DFT results

Crystal & Symmetry & Case & Functional & Remark & Result & measured \\
\hline
Sc3CoCu2 & Cmmm & - & r2SCAN & - & average volume per atom 16.5 Å³ per atom & - \\
L12-ordered CrPt₃ & - & temperature: 600 K & r2SCAN & metallic, and in good metals electrons carry most of the heat; by PBEsol, their part is 25 W/(m K) at 300 K; the lattice part leaves out scattering by electrons, so may be too high & κ_lat 2.8 W/m-K; isotope-pure lattice thermal conductivity (LTC) 2.8 W/m-K; phonon thermal conductivity for a grain size of 100 nm 2.3 W/m-K; lattice thermal diffusivity αL 1.0 mm²/s; CV/V 2.76 MJ/(m³ K); mode-heat-capacity-weighted average anharmonic linewidth as a percentage of frequency 2.8 & - \\
C15 ErPt₂ & - & - & MS2 & - & lattice parameter along the a axis 7.540 Å & a = 7.575 Å (diffraction) \\
Yb2Ru2O7 & Fd-3m & at 600 K & r2SCAN & - & κ_lat 2.4 W/m-K; isotope-pure lattice thermal conductivity (LTC) 2.4 W/m-K; phonon thermal conductivity for a grain size of 100 nm 1.8 W/m-K; lattice thermal diffusivity αL 0.72 mm²/s; CV/V 3.32 MJ/(m³ K); mode-heat-capacity-weighted average anharmonic linewidth as a percentage of frequency 6.0 & - \\
In₄Ga₅Sn & P4/nmm & - & r2SCAN & - & per-atom electron population of the occupied Ga(4p) states 2.0; EF-referenced center of mass of the occupied Ga 4p partial DOS -3.86 eV; per-atom electron population of the occupied Sn(5s) states 1.7; EF-referenced center of mass of the occupied Sn 5s partial DOS -6.28 eV; per-atom electron population of the occupied Sn(5p) states 1.9; EF-referenced center of mass of the occupied Sn 5p partial DOS -2.75 eV & - \\
Li₇UO₆ & R3 & temperature: 300 K & r2SCAN+U & - & Λ_median of heat-carrying phonons 36 nm; median group velocity vg of the heat carriers 3.2 km s⁻¹; median τ of heat-carrying phonons 10 ps & - \\
CrAmO₄ & I4₁/amd & - & r2SCAN+U & - & magnetic moment 1.17 Bohr magnetons per atom & - \\
Cs₂YPuO₆ & Fm3̄m & - & r2SCAN & - & energy above hull (E_hull) 55 meV atom⁻¹; E_coh 5.22 eV atom⁻¹; mass per unit volume 6.96 g/cc; ΔEf with SOC -2.702 eV atom⁻¹ & - \\
PbSiGe2 & C2/m & - & HSE06 & - & mean density of states in a window of roughly ±0.2 eV centred on EF 0.026 states/eV per atom & - \\
K₂B₂S₇ & C2/c & temperature: 600 K & r2SCAN & - & Λ_median of heat-carrying phonons 6.3 nm; median group velocity vg of the heat carriers 2.2 km s⁻¹; median τ of heat-carrying phonons 2.7 ps & - \\
SrLaI₅ & P2₁/m & - & r2SCAN+rVV10 & - & size of the La NMR quadrupolar coupling CQ 24.7 MHz; La NQR frequency ν_NQR (highest line) 5.03 MHz & - \\
MgCr₂F₁₂ & P1̄ & - & r2SCAN+U+rVV10 & - & incompressibility 26 GPa & - \\